DFT results

1. Li9Cr2F15 (Cm): derived from harmonic phonons (r²SCAN+U, with PBEsol+U's Born charges) volumetric specific heat at 298 K from r2SCAN+U harmonic phonons 3.51 MJ/(m³·K)
2. hcp Re (No. 194), -1.2% isotropic strain within the (0001) plane: r2SCAN lowest optical-branch frequency at the BZ center (negative for an imaginary mode) 51.68 1/cm
3. BaMg(CO3)2 (No. 148): r²SCAN+rVV10 D_calc 3.91 g cm⁻³, cohesive energy (E_coh) 6.03 eV atom⁻¹ [expt.: BaMg(CO3)2 (norsethite): density = 3.837 g/cm³]
4. barium zinc selenide Ba2ZnSe3 (No. 36): r²SCAN+rVV10 theoretical VBM–CBM gap 1.92 eV
5. titanium manganese boride Ti2MnB2 (No. 127): r2SCAN volume 10.3 Å³ per atom
6. rock-salt LaS (No. 225), P = 0.5 GPa: PBE+D3 average DOS within approximately ±0.2 eV of the Fermi level 0.554 states/eV per atom, average band velocity magnitude at EF 7.141 10⁵ m/s, isotropically averaged Drude plasma energy 5.840 eV, orientation-averaged ρλ product 11.01 10⁻¹⁶ Ω m²
7. Br3Cl (No. 59): HSE06 theoretical VBM–CBM gap 2.64 eV
8. Ti-Cd compound Ti2Cd (No. 139), +0.8% isotropic strain within the (001) plane: r2SCAN (remark: doubtful) Drude ħω_p (ab-plane component) 3.170 eV
9. 2H-SiC (No. 186), +4.5% isotropic strain within the (10-10) plane: GW (G0W0@PBE) theoretical direct gap Eg,dir 4.760 eV [expt.: unstrained SiC (cubic, F-43m): smallest direct gap = 6.0 eV (300 K)]
10. TlSbSe2 (No. 186): HSE06 theoretical direct band gap 0.26 eV [expt.: TlSbSe2 (monoclinic, P21): band gap = 0.82 eV (single crystal)]
11. rock-salt MgO: r2SCAN theoretical direct gap Eg,dir 5.738 eV [expt.: band gap = 7.77 eV (rocksalt, 300 K)]
12. Mn2CrOsO6 (R3): r²SCAN+U largest atomic magnetic moment 4.10 μ_B, magnetization 1.10 T, energy of the lowest non-ferromagnetic order relative to the ferromagnetic state 7 meV per magnetic atom
13. In2GaTe2S2 (No. 6), +2% strain applied along the [100] axis: PBE+D3(BJ) a-axis length 7.519 Å, lattice parameter b 4.063 Å, unit-cell edge length c 13.09 Å, D_calc 5.143 g cm⁻³, average nearest-neighbour interatomic distance 2.586 Å, minimum distance from Ga to its nearest neighbors 2.271 Å
14. potassium lanthanum antimonide K6LaSb3 (No. 36): r²SCAN+rVV10 D_calc 3.18 g cm⁻³, energy relative to the most stable decomposition products 40 meV atom⁻¹, cohesive energy (E_coh) 2.52 eV atom⁻¹
15. ordered Sn0.6Ge0.4O2 (No. 14): r2SCAN ΔEf -1.79 eV atom⁻¹
16. AgTaF6 (P42/mcm): HSE06 volume 15.7 Å³ per atom [expt.: volume = 14.98 Å³/atom (diffraction)]
17. alpha-Al, -0.75% isotropic strain within the (001) plane: PBEsol theoretical VBM–CBM gap 0.00 eV [expt.: unstrained Al (Fm-3m): band gap = 0 eV (a metal, no gap)]
18. antifluorite Na2Te, +0.8% strain applied along the [110] axis: PBEsol on HSE06 bands + SOC electron mobility (directional average, 300 K) 128.8 cm²/Vs, μe along the stress axis at 300 K 128.8 cm²/Vs, μn (⊥ stress, avg., 300 K) 128.9 cm²/Vs
19. La4Pt2Cd2As5 (R-3m): r2SCAN ΔEf -1.26 eV atom⁻¹
20. ε-FeSi (P213): GW (G0W0@PBE) (remark: doubtful) theoretical VBM–CBM gap 0.18 eV [expt.: band gap = 0.07 eV (cubic B20, single crystal, 10 K, infrared reflectivity with Kramers-Kronig analysis)]
21. B1 LaP, P = 2 GPa: PBEsol Hill-averaged Poisson ratio 0.264, polycrystalline longitudinal elastic wave velocity vl 5.256 km/s, transverse sound velocity vt of the polycrystalline aggregate 2.977 km/s, θD from elastic constants 332.5 K
22. Eu2Lu4Zn3Al3 (I4/mmm): PBE ΔEf -0.33 eV atom⁻¹
23. Ni-Cu-Zn-Al compound Ni2Cu7Zn7Al3 (No. 160): r2SCAN D_calc 7.76 g cm⁻³, energy relative to the most stable decomposition products 25 meV atom⁻¹, cohesive energy (E_coh) 3.27 eV atom⁻¹, DOS at EF 0.26 per eV per atom
24. Mn-Pt-Ag-Al compound MnPtAgAl (No. 216): PBE net spin moment 0.99 μB/atom
25. zinc vanadium oxide Zn3V2O8 (No. 166): r2SCAN D_calc 4.93 g cm⁻³, energy relative to the most stable decomposition products 22 meV atom⁻¹, cohesive energy (E_coh) 4.94 eV atom⁻¹ [expt.: Zn3V2O8 (Cmce): density = 5000 kg/m³]
26. AlBNP (P3m1), at 4 GPa: PBEsol a-axis length 3.136 Å, unit-cell edge length c 5.270 Å, D_calc 3.063 g cm⁻³, average nearest-neighbour interatomic distance 1.756 Å, minimum distance from N to its nearest neighbors 1.584 Å, d_max from N to its first coordination shell 1.584 Å
27. Pt2CuAg (R-3m): r2SCAN net spin moment 0.00 μB/atom
28. Cs2AgIBr2 (Pnma): HSEsol theoretical direct band gap 3.79 eV, theoretical SOC-corrected band gap 3.56 eV, D_calc 4.54 g cm⁻³, energy relative to the most stable decomposition products 16 meV atom⁻¹ [expt.: band gap = 3.53 eV (powder, UV-vis absorption)]
29. LiBO2 (No. 4): HSE06 theoretical direct band gap 7.52 eV [expt.: LiBO2 (P21/c): optical gap = 7.56 eV (vacuum-UV transmission cutoff)]
30. ZnCS3 (R-3c): PBEsol direction-averaged hole mass mh (harmonic mean) 0.740 m₀, shear modulus (VRH average) 27.21 GPa, Hill-averaged Young's modulus 71.78 GPa, single-crystal elastic constant C11 134.1 GPa, single-crystal elastic constant C12 56.75 GPa
31. tetragonal Mo2B: r2SCAN D_calc 9.20 g cm⁻³, energy relative to the most stable decomposition products 24 meV atom⁻¹, DOS at EF 0.66 per eV per atom [expt.: density = 9.23 g/cm³ (tetragonal, theoretical density)]
32. cobalt nickel silicide CoNiSi4 (No. 166): revPBE (remark: doubtful: it includes the strain energy of another functional's geometry) ΔEf -0.36 eV atom⁻¹